With r2SCAN meta-GGA, we obtain for a random alloy of Hf₀.₈₇₅Mo₀.₁₂₅O₂ in P2₁/c, #14 a mixing energy of 7.6 meV/atom, a ΔH_mix/[x(1 − x)] of 0.208 eV per shared site, a net spin magnetic moment per atom of 0.00 μB/atom, a crystallographic density D_x of 9.69 g cm⁻³ and a V/V_Vegard − 1 of 0.2 %.

With r2SCAN meta-GGA, we obtain for TiTa2Al in P4/mmm an intraband plasma frequency of 4.05 eV, an rms band velocity at the Fermi level of 3.28 ×10⁵ m/s, a product of electrical resistivity ρ and carrier mean free path λ of 10.9 ×10⁻¹⁶ Ω m², a minimum plasma energy ħω_p of 3.50 eV, a highest plasma frequency ω_p in any direction of 4.30 eV and a figure of merit ρλ along the optimal transport axis of 10.3 ×10⁻¹⁶ Ω m².

With r2SCAN meta-GGA, we obtain for SrPbS₂ in P4/nmm, #129 a crystallographic density D_x of 5.49 g cm⁻³ and an atomization energy per atom of 4.19 eV per atom.

With r2SCAN meta-GGA, we obtain for Y3Ga3Al in C2/m an elastic shear modulus of 53.9 GPa, a tensile modulus of 131 GPa, a Poisson's ratio of 0.21, a crystallographic density D_x of 5.34 g cm⁻³, a bulk modulus (K) of 76.4 GPa and a universal anisotropy of 0.21.

Calculations on PaV₄₄ in I4/mmm, #139 with r2SCAN meta-GGA (remark: the magnetic order is undecided) yield a largest atom-resolved magnetic moment of 0.42 μ_B, a saturation magnetisation μ_0M_s of 0.00 T and a magnitude of the spin polarization at the Fermi level of 1 %.

With r2SCAN meta-GGA, we obtain for BaMg₂O₃ in Immm, #71 a bulk-to-shear modulus ratio of 1.71, a longitudinal speed of sound of 6.51 km s⁻¹, a shear-wave speed c_s of 3.73 km s⁻¹, a mean sound velocity v_m of 4.15 km s⁻¹, a Debye temperature of 522 K and an amorphous limit of the lattice thermal conductivity of 1.4 W m-1 K-1.

Calculations on Mn3CuAl4 in P4/mmm with r2SCAN meta-GGA yield an intraband plasma frequency of 3.59 eV, an rms band velocity at the Fermi level of 4.36 ×10⁵ m/s, a product of electrical resistivity ρ and carrier mean free path λ of 19.3 ×10⁻¹⁶ Ω m², a minimum plasma energy ħω_p of 3.47 eV, a highest plasma frequency ω_p in any direction of 3.81 eV and a figure of merit ρλ along the optimal transport axis of 19.2 ×10⁻¹⁶ Ω m².

Calculations on the F-Si pair (F_O–Si_Hf) in ordered Hf₀.₅Zr₀.₅O₂ in Pc, #7 (ordered alloy) with HSE06 hybrid DFT yield a transition level (+/-) above E_v of 5.02 eV and a transition level (+/-) below E_c of 0.56 eV.

With PBEsol+U+SOC, we obtain for NdH₂O₂Cl in P2₁/m, #11 a net magnetization of 0.49 μB/atom.

With r²SCAN with the coupling to phonons, we obtain for B₄CN₂ in Imma, #74 a r2SCAN Sommerfeld coefficient of 1.48 mJ/(mol K²).

With r2SCAN meta-GGA, we obtain for CaLaMgNbO₆ in Cm, #8 a number of 5d electrons per lanthanum atom in filled states of 1.2, a band center ε_5d − E_VBM of occupied La states of -2.34 eV, a number of 4f electrons per lanthanum atom in filled states of 0.2, a band center ε_4f − E_VBM of occupied La states of -1.36 eV, a number of 4d electrons per niobium atom in filled states of 2.5 and a band center ε_4d − E_VBM of occupied Nb states of -3.29 eV.

With r2SCAN meta-GGA, we obtain for the (010) surface of BaMoO3(SeO3) in P21/c (ending in half a plane of O over O, Mo, half a plane of O and Se) a γ_surf of 0.50 J m⁻².

Calculations on Fr2NpO3 in Cmc21 with r²SCAN+rVV10 yield an E(VB) − E(VB−1) in the spin channel of the valence-band maximum of 0.35 eV.

Calculations on Ca₅Si₂As₆ in Pbam, #55 with r2SCAN meta-GGA yield a hole effective mass along c of 0.17 m_0, a m_h* along b of 2.5 m_0 and a hole effective mass along the a axis of 4.2 m_0.

Calculations on La2Ir4GeSb3 in P-4m2 with r2SCAN meta-GGA yield an electronic density of states at the Fermi level N(E_F) of 0.58 per eV per atom.

With HSE06 hybrid DFT, we obtain for Ba₄Mn₂TaSbO₁₁F in I4₁md, #109 a calculated E_g of 1.71 eV.

Calculations on Fe₄Al₃ in I4/mmm, #139 with PET-OMat-S (machine-learned potential) yield a formation energy of -0.23 eV per atom.

With r²SCAN+U, we obtain for Ba2CoWO6 in Fm-3m (remark: without LO-TO splitting) a maximum zone-center phonon frequency (no LO-TO splitting) of 812 cm⁻¹. In experiments on it, the highest zone-centre phonon is 800 cm⁻¹ (powder, Raman).

With HSE06 hybrid DFT, we obtain for F on O's site next to F on O's site in rutile SnO2 in P42/mnm a binding energy E_b (positive if bound) for F_O• + F_O• → (F_O–F_O)•• of -0.24 eV.

With r2SCAN meta-GGA, we obtain for KCu₃Te₂ in C2/m, #12 a high-frequency relative permittivity of 8.00, a lattice contribution to the static dielectric constant of 5.98, an index of refraction (n) of 2.83, an optical birefringence of 0.592, a sub-bandgap reflectance of 0.228 and a clamped-ion polarisability of 23.6 Å³ per formula unit.

Calculations on the (11-20) surface of Cd3ZnS4 in R3m (6.0 Å film) with r2SCAN meta-GGA yield a calculated minimum vertical band gap of 2.285 eV.

Calculations on LaRh2Sn2 in P4/nmm with r2SCAN meta-GGA yield a resistivity temperature coefficient α at room temperature of 0.34 % per K, a ρ(77 K) of 8.6 uOhm cm, a resistivity of a 8 nm nanowire along the most favorable of the three axes at room temperature of 42 uOhm cm, a current-weighted electron mean free path at room temperature of 3.8 nm, a Drude momentum relaxation time at room temperature of 7.5 fs and an electron thermal conductivity k_e at room temperature (WF law) of 18 W m-1 K-1.

Calculations on RhPt₃B₂ in Pm, #6 with r2SCAN meta-GGA yield a V/N of 12.8 Å3/atom.

Calculations on Sr₂FeAsO₆ in Fm-3m, #225 with r²SCAN+U and HSE06 yield an ω_LO,max of 743 cm⁻¹.